Computed values

TiRh3B (space group Pm-3m) was studied in DFT (PBEsol), where its atomic volume equals 13.0 Å³ per atom.
Within DFT (r2SCAN), Pb5SnS2Te4 (space group Pm) (-2.4% (100) biaxial strain) is found to have an atomic volume of 31.5 Å³ per atom.
PbSiO3 (space group Pm-3m) was studied in PET-OMat-S (machine-learned potential), where its atomic volume equals 10.5 Å³ per atom. Experimentally, PbSiO3 (P2/c) has a volume of 14.93 Å³/atom (diffraction).
Within DFT (r2SCAN), TlTeS (space group P1) (+0.75% (001) biaxial strain) is found to have an atomic volume of 32.2 Å³ per atom.